Computed values

bcc Cr was studied in GGA-PBEsol, where its isotropically averaged linear thermal expansion coefficient (TEC) at 300 K equals 6.327 ×10⁻⁶ K⁻¹, its average Grüneisen parameter at 300 K equals 1.615, its Cp(300 K) equals 22.55 J/(mol K) and its entropy at 298.15 K equals 22.11 J/(mol K). In experiments on it, the linear thermal expansion coefficient is 6.2 10⁻⁶/K (298 K, wrought), the Grüneisen parameter is 0.9 (298 K, heat capacity taken from Debye model, expansion and bulk modulus), the heat capacity is 24 J/(mol K) (bcc, 293 K) and the standard entropy is 23.8 J/(mol K) (298.15 K, evaluated compilation). Within GGA-PBEsol, B2 NiAl (Pm-3m) is found to have an isotropically averaged linear thermal expansion coefficient (TEC) at 300 K of 11.73 ×10⁻⁶ K⁻¹, an average Grüneisen parameter at 300 K of 1.915, a Cp(300 K) of 45.88 J/(mol K) and an entropy at 298.15 K of 51.22 J/(mol K). In the lab, it shows a linear thermal expansion coefficient of 15.3 10⁻⁶/K (mean up to 1000 C), a heat capacity of 10.984 cal/(mol K) (298 K) and a standard entropy of 54.1 J/(mol K) (cubic, 298 K). ScBO3 (C2/c, monoclinic) was studied in a learned potential, harmonic, on a structure that the potential relaxed and DFT didn't, where its upper-to-lower edge frequency ratio of the lowest phonon band gap (machine-learning potential, 1 if no gap) equals 1.03, its ZPE (MLIP) equals 102.1 meV atom⁻¹ and its vibrational entropy at 298 K from a machine-learning potential equals 62.5 J/(mol K). DyPtGa (Pnma) was studied in r²SCAN, quasi-harmonic to first order, at constant pressure, with the electrons' part, if any, where its r2SCAN isobaric heat capacity at 300 K equals 75.3 J/(mol K).